Rb2LiAlF6 (12L elpasolite, Cs2NaCrF6 type, R-3m, hexagonal axes, 60 atoms per cell) was studied experimentally, and its volume of the unit cell equals 817 Å³.
As measured, CaGe2 (R-3m, hexagonal axes, 18 atoms per cell, powder, X-ray diffraction) is found to have a volume of the unit cell of 422 Å³.
LiVF6 (R-3, hexagonal axes, 24 atoms per cell, powder XRD) was studied experimentally, and its volume of the unit cell equals 289 Å³.
C2H7N11 (P-1, 80 atoms per cell, 200 K, diffraction) was studied experimentally, and its volume of the unit cell equals 807 Å³.
Zr4C2S2 (hexagonal, P63/mmc, Z = 1) was studied experimentally, and its volume of the unit cell equals 120 Å³.
Bi2Te2Se (R-3m, hexagonal axes, 15 atoms per cell) was studied experimentally, and its volume of the unit cell equals 474 Å³.
C10H22Cl2CuN2 (C2, 74 atoms per cell, 300 K, diffraction) was studied experimentally, and its volume of the unit cell equals 662 Å³.
As measured, Na2Ge2S5 (Cmcm, Z = 8, diffraction) is found to have a volume of the unit cell of 1740 Å³.
As measured, Li3In2 (R-3m, hexagonal axes, 15 atoms per cell, single crystal, single-crystal X-ray diffraction) is found to have a volume of the unit cell of 286 Å³.
PH7C3SN2O4 (P21/c, Z = 4, 120 K, diffraction) was studied experimentally, and its volume of the unit cell equals 798 Å³.
SnPd2 (Pnma, 12 atoms per cell) was studied experimentally, and its volume of the unit cell equals 198 Å³.
As measured, NaF (rocksalt, Fm-3m, Z = 4) is found to have a volume of the unit cell of 99 Å³.